Computed values

Li2CN2 [I4/mmm] | DFT (LDA) | average volume per atom 11.1 Å³/atom [lab value: volume = 11.78 Å³/atom (diffraction)]
GeP [C2/m], two-dimensional crystal, 1 layer | PET-OMAD-S+D3(BJ) (machine-learned potential) | energy of cleavage 0.79 J m-2
rock-salt LaS, -2.4% biaxial strain in the (001) plane | DFT (r2SCAN) | bulk resistivity at room temperature 15.7 μΩ·cm [lab value: unstrained LaS (NaCl type, Fm-3m): resistivity = 30 μΩ cm]
w-BN [P63mc], at 8 GPa | GW (G₀W₀@PBE) | calculated band-gap energy 6.69 eV [lab value: BN (hexagonal, P63/mmc) at ambient pressure: band gap = 6.4 eV (approximate)]
HfW3Al2C2 [P3m1] | DFT (r2SCAN) (remark: without LO-TO splitting) | highest optical phonon frequency at Γ 678 1/cm
zinc-blende CdTe | DFT-PBE | calculated band-gap energy 0.58 eV [lab value: band gap = 1.5 eV (zinc blende)]
FeMn₂O₆ [P3] | r2SCAN+U | net magnetization 0.00 μB per atom
CdGeLi₂Te₄ [I4̄] | hybrid DFT (HSE06) | calculated band-gap energy 1.77 eV
Cs₃O₁₈Sb₅Zn₄ [P321], compare: mixture | LDA against the same mixture | formation energy with respect to competing phases (LDA) 44 meV/atom
Mo₃N₇W₄ [P6̄m2], +2.4% biaxial strain in the (11-20) plane, other dimensions held | DFT-PBEsol | near-Fermi-level density of states (DOS, window half-width ≈ 0.4 eV) 0.577 states/eV per atom | ΔE vs. the undeformed cell 31.67 meV/atom | average of the two in-plane principal stresses (tension taken as positive) 19.97 GPa
CNb [P6̄m2] | DFT (r2SCAN) | (ρλ)_ab 6.571 10⁻¹⁶ Ω m² | c-axis resistivity–mean free path product 8.920 10⁻¹⁶ Ω m²
cubic GaP, +0.75% biaxial strain in the (001) plane | DFT-PBEsol | K0 82 GPa [lab value: unstrained GaP (F-43m): bulk modulus = 88 GPa (293 K)]